DFT results

We ran GGA-PBE on Zn(NH2)2 in #122 and found that its cell volume per atom is 10.5 Å³/atom. Measurements on Zn(NH2)2 (I41/acd) find a volume of 8.73 Å³/atom (diffraction).